We ran PET-OMAD-S (machine-learned potential) on TiN [Fm$\bar{3}$m] (at the lattice parameters of TiC) and found that its longitudinal speed of sound in a polycrystal is 8.428 km/s, its transverse speed of sound in a polycrystal is 5.102 km/s and its elastic Debye temperature is 782.0 K. As measured, unstrained TiN (B1, Fm-3m) has a Debye temperature of 636 K (calorimetric, computed per mole of metal atoms, not per mole of all atoms, low-temperature specific heat). As measured, unstrained TiN (Fm-3m) has a longitudinal speed of sound of 9.4 km/s (Brillouin scattering) and a transverse speed of sound of 5.72 km/s (Brillouin scattering). We ran MACE-MPA-0 (machine-learned potential) on rock-salt ScAs and found that its longitudinal speed of sound in a polycrystal is 5.732 km/s, its transverse speed of sound in a polycrystal is 3.414 km/s and its elastic Debye temperature is 409.8 K. We ran SevenNet-l3i5 (machine-learned potential) on face-centered cubic Re and found that its longitudinal speed of sound in a polycrystal is 4.931 km/s, its transverse speed of sound in a polycrystal is 2.176 km/s and its elastic Debye temperature is 295.8 K. As measured, Re (P63/mmc) has a Debye temperature of 430 K (low-temperature value). As measured, Re (hcp, P63/mmc) has a longitudinal speed of sound of 5360 m/s (293 K) and a transverse speed of sound of 2930 m/s, or 2.93 km/s. When B1 MgS is calculated with PBEsol, the longitudinal speed of sound in a polycrystal is 7.526 km/s, the transverse speed of sound in a polycrystal is 4.524 km/s and the elastic Debye temperature is 575.4 K. We ran PET-OMAD-S (machine-learned potential) on B3 AlAs and found that its longitudinal speed of sound in a polycrystal is 5.605 km/s, its transverse speed of sound in a polycrystal is 3.140 km/s and its elastic Debye temperature is 366.4 K. When it is measured, the longitudinal speed of sound is 5.7 km/s (approximate, derived from GaAs/AlAs superlattice line frequencies with elastic model, along growth axis, Raman folded acoustic phonons) and the Debye temperature is 416 K (single crystal). When W$_2$PdB$_2$ [Immm] is calculated with PBEsol, the longitudinal speed of sound in a polycrystal is 5.863 km/s, the transverse speed of sound in a polycrystal is 3.104 km/s and the elastic Debye temperature is 461.9 K. We ran PBEsol on zinc-blende HgTe and found that its longitudinal speed of sound in a polycrystal is 2.786 km/s, its transverse speed of sound in a polycrystal is 1.336 km/s and its elastic Debye temperature is 137.0 K. As measured, it has a longitudinal speed of sound of 2.76 km/s (298 K) and a Debye temperature of 142 K (sphalerite, 0 K). We ran PBEsol on zinc-blende AlSb (uniaxial strain ∥ [001]: -1.5%) and found that its longitudinal speed of sound in a polycrystal is 4.692 km/s, its transverse speed of sound in a polycrystal is 2.617 km/s and its elastic Debye temperature is 282.4 K. In experiments on unstrained AlSb (F-43m), the longitudinal speed of sound is 4.85 km/s (298 K), the transverse speed of sound is 2.84 km/s and the Debye temperature is 292 K (referred to 0 K). We ran PBEsol on Hf [Fm$\bar{3}$m] and found that its longitudinal speed of sound in a polycrystal is 3.555 km/s, its transverse speed of sound in a polycrystal is 1.888 km/s and its elastic Debye temperature is 225.8 K. Measurements on Hf (P63/mmc) find a longitudinal speed of sound of 3.86 km/s (ultrasonic) and a Debye temperature of 252 K (low-temperature value). Measurements on Hf (hcp, P63/mmc) find a transverse speed of sound of 2000 m/s. We ran PBEsol on KI [Fm$\bar{3}$m] and found that its longitudinal speed of sound in a polycrystal is 2.552 km/s, its transverse speed of sound in a polycrystal is 1.391 km/s and its elastic Debye temperature is 132.3 K. Experimentally, it has a longitudinal speed of sound of 2.623 km/s, a transverse speed of sound of 1.382 km/s (rock salt, single crystal, 295 K, Hill average of single-crystal constants, ultrasonic pulse) and a Debye temperature of 132 K (cubic). We ran EAM (force field) on TiWMoNi [F$\bar{4}$3m] and found that its longitudinal speed of sound in a polycrystal is 5.255 km/s, its transverse speed of sound in a polycrystal is 2.672 km/s and its elastic Debye temperature is 359.2 K. When Mg2Si [Fm-3m] is calculated with PBEsol, the longitudinal speed of sound in a polycrystal is 7.681 km/s, the transverse speed of sound in a polycrystal is 4.819 km/s and the elastic Debye temperature is 572.3 K. In experiments on Mg2Si (Fm-3m), the Debye temperature is 450 K.